Calculations on Pb₄PtSe₂Te₃ (space group No. 107) with PET-OMat-S (machine-learned potential) yield a ΔH_f of -0.32 eV per atom.

With r²SCAN, we obtain for the scandium ruthenium antimonide ScRuSb₂ (space group No. 129) an absorptive part of the interband relative permittivity at 0.5 eV of 102, an absorptive part of the interband relative permittivity at 0.75 eV of 58, an absorptive part of the interband relative permittivity at 1 eV of 31, an absorptive part of the interband relative permittivity at 1.25 eV of 23, an absorptive part of the interband relative permittivity at 1.5 eV of 21 and an absorptive part of the interband relative permittivity at 2 eV of 19.

Calculations on a dilute Ag solute in B2 FeCo (space group Pm-3m) with r²SCAN (remark: it replaces Fe) yield an enthalpy of solution at saturation of 1.46 eV and a volume change of the host lattice of 4.5 Å³ per solute atom.

Calculations on Pd4AgAu2 (space group C2) (Imm2 order) with EAM (force field) yield a ΔE vs. C2/c order of 0.899 meV atom⁻¹.

Calculations on CaInGa intermetallic (space group No. 186) with r²SCAN (remark: metallic, and in good metals electrons carry most of the heat) yield a B/G ratio of 1.21, a longitudinal sound velocity of 4.49 km s⁻¹, a transverse sound velocity of 2.81 km s⁻¹, an average elastic wave velocity v_m of 3.10 km s⁻¹, a Debye temperature θ_D of 320 K and a κ_L,min of 0.68 W m⁻¹ K⁻¹.

With r²SCAN, we obtain for La₄Ni₅Cu₂ intermetallic (space group No. 10) a L* (CIELAB colour) of 78, a CIELAB a* of 0.00, a CIE b* of 0.00 and a chroma C* of 1.

With r2SCAN's bands fitted to HSE06's (with spin-orbit coupling), we obtain for chalcopyrite silver aluminum telluride (temperature: 600, bands: hse06, carriers: holes, doping: 19) an electronic band gap used (HSE06 hybrid functional, spin-orbit effects included) of 2.13 eV.

Calculations on the (10-11) surface of Ni (space group P63/mmc) (ending in Ni over Ni and Ni) with r²SCAN yield a WF of 4.74 eV. As measured, Ni (Fm-3m) has a work function of 5.35 eV.

Calculations on CuMn₂(PO₄)₃ (space group No. 2) (T/K = 300) with r2SCAN+U yield a cubic-to-harmonic force ratio in percent at classical thermal displacements of 14, a percentage contribution of four-phonon processes to the scattering of heat-carrying phonons of 18 and an off-diagonal contribution to lattice thermal conductivity in percent of 48.

Calculations on the zirconium aluminum carbide Zr₂Al₄C₅ (space group No. 166) with vdW-DF-cx yield a magnetic moment of 0.00 μ_B/atom.

With r2SCAN+U, we obtain for the lithium strontium vanadium chloride Li₂SrVCl₆ (space group No. 146) an in-plane (ab) hole effective mass of 20 m_0 and a hole effective mass along [001] of 12 m_0.

Calculations on MgAg₁₄Sn intermetallic (space group No. 123) with r²SCAN yield an unscreened Drude plasma frequency ħω_p of 6.71 eV, a localised surface plasmon Q factor (−ε_1/ε_2) for 633 nm light of 3.1, a solar absorptance of an opaque sample of 15 %, a daylight transmission at 10 nm thickness of 42 %, a width of the photon-energy range with hyperbolic dispersion of 0.00 eV and an average interband dielectric loss factor ε″ over the 800–2500 nm band of 42.

Calculations on a Zr dopant on a Hf site in HfI₄ (hafnium tetraiodide) (space group No. 15) with HSE (remark: further charges may be stable) yield a trap level E_t − E_v (0/−) of 2.68 eV and a trap depth E_c − E_t (0/−) of 0.19 eV.

Calculations on CdGeAsP (space group No. 9) with r2SCAN shifted to the HSE06 gap yield a principal refractive index at 589 nm (13° from a) of 4.20, a n (E ∥ b, λ = 589 nm) of 4.23 and a n(589 nm) at 24° from c of 4.39.

With r²SCAN, we obtain for RbNaAl2Si2 (space group P4mm) a Na NQCC (absolute value) of 3.31 MHz, a highest ν_NQR(Na) of 1.65 MHz, a V_zz at the Al nucleus of 0.69 ×10²¹ V/m², an asymmetry parameter η of the Al EFG tensor of 0.05, an Al NQCC (absolute value) of 2.44 MHz and a highest ν_NQR(Al) of 0.731 MHz.

Calculations on Cd substituting for Zn (site 1 of 2) in MgZn2Te3 (space group P21) (1 in 8) with r²SCAN yield a calculated width of the largest electronic gap close to E_F of 2.020 eV and a calculated HOMO-LUMO energy gap ΔE_HL of 2.020 eV.

Calculations on the magnesium chromium vanadium sulfide MgCr₂V₂S₈ (space group No. 44) with r2SCAN + SOC yield a Cr orbital moment for magnetization along the a axis of -0.017 μB, a V orbital moment for magnetization along the a axis of -0.023 μB, a m_orb(Cr) for M ∥ b of -0.019 μB and a m_orb(V) for M ∥ b of -0.016 μB.

Calculations on the yttrium silver bismuth sulfide Y₄AgBiS₈ (space group No. 160) with r2SCAN+rVV10 yield an energy spacing of the two uppermost valence bands of 0.29 eV.

With r2SCAN with HSE06 band edges, we obtain for a Si antisite on the Zn site in melilite-type strontium zinc silicate (under the most favorable growth conditions for the defect) (remark: further charges may be stable) a defect formation energy at the valence band maximum (q = +2) of -5.82 eV, a defect formation energy at the valence band maximum (q = +1) of -0.88 eV and a defect formation energy at the valence band maximum (q = 0) of 3.46 eV.

With MACE-MPA-0 (machine-learned potential), we obtain for Mo3Pt3Co2 (space group Pmm2) (+3% shear strain between [001] and [100]) a total energy per atom referenced to zero strain of 4.000 meV atom⁻¹ and a shear stress component of 2.951 GPa.

With HSE06 + SOC, we obtain for p-type conduction in Li₅SbO₅ (space group No. 12) a S (300 K, doping 1e+18 cm⁻³) of 648 uV/K, a S (300 K, doping 1e+19 cm⁻³) of 451 uV/K, a S (300 K, doping 1e+20 cm⁻³) of 266 uV/K and a S (300 K, doping 1e+21 cm⁻³) of 144 uV/K.

Calculations on HfZr6Rh2 (space group C2/m) with r²SCAN yield a shear modulus of 42.1 GPa, a Young's modulus E of 113 GPa, a Poisson's ratio σ of 0.34, a volumetric mass density of 8.45 g/cm^3, an incompressibility K of 117 GPa and a universal elastic anisotropy index of 0.31.

With r²SCAN, we obtain for V₇Pd intermetallic (space group No. 139) a bulk elastic modulus of 203 GPa.

Calculations on the iron palladium iodide Fe₂PdI₈ (space group No. 12) with r2SCAN+U+rVV10 shifted to the HSE06 gap yield a n(0) of 2.45, a clamped-ion dielectric permittivity ε(∞) of 5.98, a refractive index n (λ = 589 nm) of 3.30, a long-wavelength birefringence of 0.271, a Δn(589 nm) of 0.595 and an optical absorption edge at 1 μm⁻¹ (direct transitions only) of 1.91 eV.

Calculations on CuGa₂O₄ (copper(II) gallate) (space group No. 141) with r²SCAN yield an ab-plane effective electron mass of 3.4 m_0 and a conduction-band effective mass along c of 3.1 m_0.

With r²SCAN, we obtain for the aluminum iridium oxide Al₂IrO₆ (space group No. 136) a bulk elastic modulus of 244 GPa.

Calculations on a tetragonal W₂B(211)/hexagonal Ru(0001) stack with r2SCAN+rVV10 yield an ideal work of separation of 5.78 J/m^2, a shortest film–substrate distance of 2.14 Å and a contact potential difference Φ(W₂B) − Φ(Ru) of -0.301 eV.

Calculations on p-type conduction in K₂SiO₂(NH₂)₂ (space group No. 14) with r2SCAN + SOC (remark: The holes are so heavy that they may hop rather than move in bands, which the calculation assumes) yield a maximum S²σ/τ at room temperature of 6.0 ×10¹⁰ W/(m K² s), a maximum S²σ/τ at 600 K of 6.3 ×10¹⁰ W/(m K² s) and a maximum S²σ/τ at 900 K of 5.9 ×10¹⁰ W/(m K² s).

Calculations on the zirconium titanium germanide Zr₃Ti₂Ge₃ (space group No. 193) with r²SCAN yield a V_zz at the Zr nucleus of -5.22 ×10²¹ V/m², an asymmetry parameter η of the Zr EFG tensor of 0.42, a Zr NQCC (absolute value) of 22.2 MHz, a highest ν_NQR(Zr) of 6.45 MHz, a V_zz at the Ti nucleus of -1.10 ×10²¹ V/m² and an asymmetry parameter η of the Ti EFG tensor of 0.00.

With r²SCAN, we obtain for the platinum telluride Pt₈Te (space group No. 139) a NN Pt–Pt separation of 2.79 Å and a nearest-neighbour Pt–Te distance of 2.84 Å.

Calculations on orthorhombic barium disilicide (ε_[010] = -1%, uniaxial) with CHGNet 0.3.0 (machine-learned potential) yield an atomic volume of 29.5 Å^3/atom. In experiments on unstrained BaSi2 (Pnma), the volume is 29.03 Å³/atom (diffraction).

Calculations on Sc₂Te₃ (scandium(III) telluride) (space group No. 163) with r2SCAN+rVV10 yield a bulk elastic modulus of 42 GPa.